formula & symmetry & method & atomic volume [Å³ per atom] & observed \\
\hline
TaMnCu$_{6}$S$_{8}$ & P$\bar{4}$m2, No. 115 & r2SCAN & 20.2 & - \\
Rh$_{2}$Sb & Pnma, No. 62 & PET-OMat-S (machine-learned potential) & 16.4 & volume 15.89 Å³/atom (diffraction) \\
MgCsAs & P4/nmm, No. 129 & r2SCAN+rVV10 & 30.2 & - \\
IrS$_{4}$ & P2$_{1}$/c, No. 14 & r2SCAN & 20.0 & - \\